| Formula | Space group | System | Method | Remark | Result | lab value |
|---|---|---|---|---|---|---|
| (110) orthorhombic Zr4N surface | Cmce | 2 Zr termination above N | r2SCAN meta-GGA | - | surface energy 2.36 J/m2 | - |
| trigonal Sc2ZrN2Se | P-3m1 | - | r2SCAN meta-GGA | - | energy of formation -1.92 eV/atom | - |
| CrB-type NiB | - | - | DFT-LDA | - | density of states within about 0.2 eV of the Fermi level 0.273 states/eV per atom; mean Fermi velocity 4.901 10⁵ m/s | - |
| monoclinic CaMgCrO4F | C2/c | - | HSE06 hybrid DFT | - | calculated least direct gap 2.64 eV | - |
| monoclinic Li2CeNdSe4 | P2/m | - | HSE06 hybrid DFT | 4f levels left out | calculated least direct gap 2.23 eV | - |
| tetragonal Ag2BeGeSe4 | I-4 | - | r2SCAN meta-GGA | - | calculated least direct gap 1.11 eV | - |
| cubic MnCoIrGe | F-43m | - | DFT (PBEsol) | - | plasma energy (carriers by spin, majority) 4.5 eV; states at Fermi level (carriers by spin, majority) 0.26 per eV per atom; electron phonon coupling lambda (carriers by spin, majority) 0.33; transport electron phonon coupling (carriers by spin, majority) 0.33 | - |
| cubic InVF3 | Pm-3m | - | r2SCAN+U shifted to the HSE06 gap | - | refractive index at long wavelengths 1.91; electronic permittivity 3.63; refractive index at 589 nm 1.97; onset of direct absorption at 1 per μm 3.32 eV; calculated onset above band gap 1.04 eV; onset of direct absorption at 10 per μm 4.41 eV | - |
| rhombohedral RaB2H6 | R3m | - | r2SCAN+rVV10 | - | energy above hull 32 meV/atom; cohesive energy 3.57 eV/atom; density 4.04 g/cm³; formation energy with spin-orbit coupling -0.429 eV/atom | - |
| rhombohedral La3Mg2Zn7 | R-3m | - | r2SCAN meta-GGA | - | interband ε2 (0.5 eV) 84; interband ε2 (0.75 eV) 64; interband ε2 (1 eV) 45; interband ε2 (1.25 eV) 37; interband ε2 (1.5 eV) 26; interband ε2 (2 eV) 19 | - |
| orpiment (As2S3) | - | - | r2SCAN+rVV10 | - | bulk modulus 21 GPa | bulk modulus 13.3 GPa (monoclinic alpha (orpiment), 300 K, high-pressure powder XRD) |
| tetragonal LaFeGa6 | P4/mmm | - | r2SCAN meta-GGA | - | states at the Fermi level per eV per atom of its element (La 5d) 0.34; states at the Fermi level per eV per atom of its element (La 4f) 0.17; states at the Fermi level per eV per atom of its element (Fe 3d) 0.48; states at the Fermi level per eV per atom of its element (Ga 4s) 0.053; states at the Fermi level per eV per atom of its element (Ga 4p) 0.22 | - |
| orthorhombic YbPdAl2 | Cmcm | - | r2SCAN meta-GGA | - | reflectance (450 nm) 49 %; reflectance (550 nm) 52 %; reflectance (633 nm) 56 %; reflectance (650 nm) 58 % | - |
| rhombohedral BiSc3(BO3)4 | R32 | - | r2SCAN meta-GGA | - | energy above hull 0.0 meV/atom; cohesive energy 6.61 eV/atom; density 4.37 g/cm³; formation energy with spin-orbit coupling -2.924 eV/atom | - |
| NbFeNi2 | I4/mmm | - | r2SCAN meta-GGA | metallic, and in good metals electrons carry most of the heat | bulk over shear modulus 2.27; longitudinal sound speed 5.98 km/s; transverse sound speed 3.15 km/s; mean sound speed 3.53 km/s; Debye temperature 453 K; minimum lattice thermal conductivity 1.3 W/(m K) | - |
| Ca2Cu3Ge5 | Ibam | - | r2SCAN meta-GGA | - | reflectance (450 nm) 54 %; reflectance (550 nm) 53 %; reflectance (633 nm) 53 %; reflectance (650 nm) 54 % | - |
| monoclinic AsP3 | Pm | at a temperature of 600 K | r2SCAN+rVV10 | - | median speed (heat carriers along the best direction) 2.5 km/s; median lifetime (heat carriers along the best direction) 2.8 ps | - |
| orthorhombic Cr2Ir3B5 | Imm2 | - | r2SCAN meta-GGA | - | mean Bader basin volume (Cr) 8.7 Å³; mean Bader basin volume (Ir) 16.2 Å³; mean Bader basin volume (B) 6.8 Å³ | - |
| triclinic CrB6H16 | P-1 | - | r2SCAN+rVV10 shifted to the HSE06 gap | - | onset of direct absorption at 1 per μm 3.46 eV; calculated onset above band gap 0.16 eV; onset of direct absorption at 10 per μm 6.13 eV; direct absorption at 589 nm 0.00 per μm; efficiency of an ideal solar cell 0.5 μm thick by direct absorption 1.3 % | - |
| trigonal Ba14Ir3Au6 | P3m1 | - | r2SCAN meta-GGA | - | plasma frequency 1.26 eV; rms Fermi velocity 1.91 ×10⁵ m/s; lowest plasma frequency 1.18 eV; highest plasma frequency 1.30 eV | - |
| Al2Si2O5(OH)4 | P1 | - | r2SCAN+rVV10 | - | volume 9.5 Å³/atom | volume 9.67 Å³/atom (2 K, diffraction) |
| InU3O10 | P-1 | - | r2SCAN+U | - | shear modulus 52.3 GPa; Young's modulus 138 GPa; Poisson ratio 0.32; density 7.66 g/cm³; hydrostatic bulk modulus 122 GPa; universal anisotropy index 3.3 | - |
| stannite Cu2CoSiS4 | - | - | r2SCAN meta-GGA | without LO-TO splitting | top optical phonon 489 cm-1 | - |
| orthorhombic Y2NiRuGa4 | Amm2 | - | r2SCAN meta-GGA | - | wavelength (dip in reflectance) 420 nm; reflectance (dip in reflectance) 43 % | - |
| rhombohedral Ag9Al5Si | R3 | - | r2SCAN meta-GGA | - | energy of formation 0.05 eV/atom | - |
| triclinic Ca3LaCr2Ti2O12 | P1 | - | r2SCAN+U | - | shear modulus 107 GPa; Young's modulus 269 GPa; Poisson ratio 0.26; density 4.83 g/cm³; hydrostatic bulk modulus 190 GPa; universal anisotropy index 0.03 | - |
| orthorhombic CuRuO4 | Cmmm | - | r2SCAN+U | - | energy of formation -0.90 eV/atom | - |
| MgSc4AgZn2 | R-3m | (11-20) surface, 7.2 Å film | r2SCAN meta-GGA | - | calculated band gap 0.00 eV | - |
| tetragonal Mg2Ta2FeCoIr2 | P-4m2 | - | r2SCAN meta-GGA | - | log moment slope with log volume 4.08; hydrostatic bulk modulus 172 GPa | - |
| tetragonal V2Mn | I4/mmm | - | PET-OMat-S (machine-learned potential) | - | lowest optical phonon at the zone centre (negative if imaginary) 224.7 cm⁻¹ | - |
| tetragonal BaSrZn2F8 | I-4 | - | r2SCAN meta-GGA | - | electron density of states mass 0.56 m_e; effective density of conduction states at 300 K 1.1e+19 per cm³; distance to the next conduction band 2.69 eV; hole mass 5.9 m_e; hole density of states mass 4.6 m_e; effective density of valence states at 300 K 2.5e+20 per cm³ | - |
| tetragonal BaCaRu2Ge2 | P4mm | - | r2SCAN meta-GGA | - | elastic constant (C11) 137 GPa; elastic constant (C12) 41.7 GPa; elastic constant (C13) 25.8 GPa; elastic constant (C33) 33.1 GPa; elastic constant (C44) 19.7 GPa; elastic constant (C66) 65.0 GPa | - |